Computed values

| Crystal | Symmetry | Theory | Mean linear thermal expansion coefficient at 300 K [10⁻⁶/K] | Mean Grüneisen parameter at 300 K | Heat capacity at constant pressure at 300 K [J/(mol K)] | Entropy at 298.15 K [J/(mol K)] | measured |
|---|---|---|---|---|---|---|---|
| post-perovskite CaPtO3 | - | r2SCAN | 7.043 | 1.311 | 95.00 | 89.10 | Grüneisen parameter 1.16 (291 K, expansion and compression by neutron powder diffraction) |
| B2 ScRu | Pm-3m | r2SCAN | 8.659 | 1.627 | 48.46 | 63.34 | - |
| CsCl-type LiPd | - | PET-OMAD-S (machine-learned potential) | 19.86 | 1.745 | 44.24 | 56.24 | - |
| InTe | Fm-3m | LDA | 18.81 | 2.119 | 51.44 | 96.92 | InTe (I4/mcm): heat capacity 50.68 J/(mol K) (298.15 K, adiabatic calorimetry), standard entropy 25.26 cal/(mol K) (298 K) |
| cobalt aluminum silicide Co2Al3Si | Pn-3m | PBEsol | 9.424 | 1.490 | 136.80 | 148.62 | - |
| Heusler HfPd2Al | Fm-3m | PBEsol | 11.81 | 2.449 | 99.56 | 164.72 | linear thermal expansion coefficient 14 10⁻⁶/K (cubic Heusler, 293 to 723 K, high-temperature powder x-ray diffraction) |
| atokite (Pd3Sn) | - | PET-OMAD-S (machine-learned potential) | 12.89 | 2.473 | 99.00 | 152.32 | linear thermal expansion coefficient 12.8 10⁻⁶/K (293 K) |
| Ta4As5P3 | P1 | PBEsol | 6.062 | 1.270 | 274.0 | 329.4 | - |
| δ1-molybdenum mononitride (MoN) | - | PET-OMAD-S (machine-learned potential) | 6.906 | 2.001 | 40.40 | 38.46 | - |
| chalcopyrite magnesium germanium diarsenide (MgGeAs2) | - | PET-OMAD-S (machine-learned potential) | 5.977 | 0.627 | 92.72 | 133.92 | - |
| MnSi (manganese silicide) | Pm-3m | r2SCAN | 10.22 | 2.271 | 45.22 | 44.92 | MnSi (B20, P213): heat capacity 45.9 J/(mol K) (298.15 K); MnSi (P213): standard entropy 11.096 cal/(mol K) (298 K) |
| yttrium magnesium platinum antimonide YMgPt2Sb2 | P-4m2 | PET-OMAD-S (machine-learned potential) | 11.55 | 1.961 | 146.64 | 233.58 | - |
| α-anhydrous magnesium sulfate (MgSO4) | - | PET-OMAD-S (machine-learned potential) | 13.52 | 1.090 | 97.80 | 90.36 | linear thermal expansion coefficient 12.5 10⁻⁶/K (300 K, neutron powder diffraction); MgSO4 (orthorhombic): standard entropy 91.6 J/(mol K) (298 K); MgSO4 (phase not stated): heat capacity 96.5 J/(mol K) (298 K) |
| Sc4P3S | Pm-3m | PBEsol | 9.819 | 1.527 | 179.76 | 185.28 | - |
| AuIn2 | Fm-3m | PET-OMAD-S (machine-learned potential) | 20.71 | 2.410 | 76.71 | 142.92 | - |
| zirconium tin oxide ZrSn3O8 | Immm | PBEsol | 3.241 | 0.728 | 229.3 | 224.4 | - |
| rock-salt barium monoselenide (BaSe) | - | PBEsol | 13.92 | 1.459 | 49.84 | 91.42 | standard entropy 89.6 J/(mol K) (298 K) |
| YTi3B8 | P6/mmm | PET-OMAD-S (machine-learned potential) | 4.155 | 1.007 | 188.2 | 129.2 | - |
| Ti-Nb compound TiNb | Pm-3m | PBEsol | 12.55 | 2.189 | 51.82 | 81.20 | - |
| YInSi2O7 | C2 | PET-OMAD-S (machine-learned potential) | 1.536 | 0.278 | 190.7 | 188.9 | - |
| magnesium cadmium selenide Mg3CdSe4 | Cm | r2SCAN | 4.676 | 0.495 | 186.16 | 279.92 | - |
| ScAl3B8 | P6/mmm | PBEsol | 8.688 | 1.663 | 193.1 | 141.7 | - |
| Cu3VS2Te2 | Cmm2 | r2SCAN | 12.32 | 0.882 | 185.04 | 262.32 | - |
| PdPt3S4 | Fmmm | PET-OMAD-S (machine-learned potential) | 8.131 | 1.412 | 176.64 | 236.72 | - |